Simulation summary

Al4GeSb2Te in I-42m, tetragonal | HSE06+D3 | volume per atom: 27 Å3/atom
TiSi3C4 in Amm2, orthorhombic, biaxially strained by +1% in the (001) plane | GFN1-xTB (tight binding) | volume per atom: 11 Å3/atom
In4AsP3 in Amm2 | B3LYP | volume per atom: 28 Å3/atom
LaSe2I2 in P-1, triclinic | r2SCAN+rVV10 | volume per atom: 42 Å3/atom
1T-niobium diselenide in P-3m1, trigonal | DFT (LDA) | volume per atom: 20 Å3/atom [experimental value: NbSe2 (P-6m2): volume = 22.24 Å³/atom (diffraction)]
Tl2BaTe2 in R-3m | HSE06+D3 | volume per atom: 36 Å3/atom
AlB4N5 in I-4m2, tetragonal, biaxially strained by -1.5% in the (100) plane | LAK | volume per atom: 7 Å3/atom
Pt5CuP in P4/mmm, tetragonal | DFT (LDA) | volume per atom: 14 Å3/atom
VMo2O6 in P42/mnm, tetragonal | DFT-r2SCAN | volume per atom: 11 Å3/atom
VMoN2 in P-3m1, trigonal | optB88-vdW | volume per atom: 9 Å3/atom
Ti2W2CoPt3Si8 in C2/m, monoclinic | SevenNet-0 (machine-learned potential) (remark: doubtful: it relaxed to a cell whose proportions differ from the given one's by over 8%) | volume per atom: 14 Å3/atom
simple hexagonal silicon, input structure in space group P6/mmm | DFT-HSE06 | volume per atom: 15 Å3/atom [experimental value: Si (Fd-3m): volume = 20.02 Å³/atom (298 K, diffraction)]
PuRh3 in Pm-3m, +2.4% biaxial strain in the (111) plane | DFT-r2SCAN | volume per atom: 16 Å3/atom [experimental value: unstrained PuRh3 (Pm-3m): volume = 16.51 Å³/atom (diffraction)]
SnBr4·5H2O in C2/c, monoclinic | r2SCAN+rVV10 | volume per atom: 13 Å3/atom [experimental value: volume = 13.80 Å³/atom (100 K, diffraction)]
sodium azide in C2/m, monoclinic | optPBE-vdW | volume per atom: 14 Å3/atom
Na3Ag3As2 in R-3m, rhombohedral | DFT-r2SCAN | volume per atom: 23 Å3/atom
Sc5AuAl4 in P4/mmm | DFT-r2SCAN | volume per atom: 19 Å3/atom
NaCl-type lanthanum monoxide, biaxially strained by +1.5% in the (001) plane | TM | volume per atom: 17 Å3/atom
Ti4Cr in I4/m, tetragonal | DFT-PBEsol | volume per atom: 15 Å3/atom
copper oxysulfate in P43212, tetragonal | r2SCAN+U | volume per atom: 11 Å3/atom [experimental value: Cu2O(SO4) (C2/m): volume = 11.94 Å³/atom (diffraction)]
GeCu3O4 in Pc, monoclinic | SevenNet-0 (machine-learned potential) | volume per atom: 12 Å3/atom
Nb2Al3 in Cmcm, orthorhombic | DFT-PBEsol | volume per atom: 16 Å3/atom
magnesium chromate in Cmcm, orthorhombic | PET-OMAD-S (machine-learned potential) | volume per atom: 12 Å3/atom [experimental value: volume = 11.78 Å³/atom (diffraction)]
Ni2Al in Cmc21, orthorhombic, at p = 10 GPa | EAM (force field) | volume per atom: 11 Å3/atom